DFT results

Crystal	Symmetry	Case	Functional	Remark	Result	experiment
D022 VPt3	I4/mmm, No. 139	-	r²SCAN	-	density 17.93 g/cm³; cohesive energy 5.95 eV/atom; states at Fermi level 0.72 per eV per atom	-
lithium arsenide (Li3As)	Fm-3m, No. 225	-	r2SCANh	-	formation energy -0.81 eV/atom	Li3As (P63/mmc): formation enthalpy = -340 kJ/mol
RbPd2As2	C2/m, No. 12	-	r2SCAN+rVV10	-	density 6.11 g/cm³; energy above competing phases -12 meV/atom; cohesive energy 3.68 eV/atom; states at Fermi level 0.28 per eV per atom	-
Fe7CoPtNi5	P4mm, No. 99	-	PBEsol	-	density of states within about 0.4 eV of the Fermi level 0.924 states/eV per atom; spin polarisation near the Fermi level -34.77 %; largest spin moment on one atom 2.619 μB	-
aluminum thiophosphate (AlPS4)	P222, No. 16	-	rev-vdW-DF2	-	magnetic moment 0.00 μB/atom	-
Li5AuBi2	I-42d, No. 122	-	r2SCAN+rVV10	-	shear modulus 18 GPa; Young's modulus 45 GPa	-
Ba3GaS4Cl	I4/mcm, No. 140	-	r²SCAN	-	density 4.38 g/cm³; energy above competing phases 10 meV/atom; cohesive energy 4.61 eV/atom	-
ScIrAl	P-62m, No. 189	-	r²SCAN	-	magnetic moment 0.00 μB/atom	-
In2AlAsSb2	P3m1	Sn substituting for In (next to 1 As and 3 Sb), 1 in 8	PBE	doubtful	substitution energy 0.55 eV	-
Mg2PtCd	Fm-3m, No. 225	-	PBEsol	-	calculated band gap 0.00 eV	-
wurtzite silver bromide	-	-	PBEsol	-	volume 28.9 Å³/atom	AgBr (Fm-3m): volume = 24.04 Å³/atom (diffraction)
HgICl	Cmcm, No. 63	-	r2SCAN+D4	-	calculated band gap 1.89 eV	-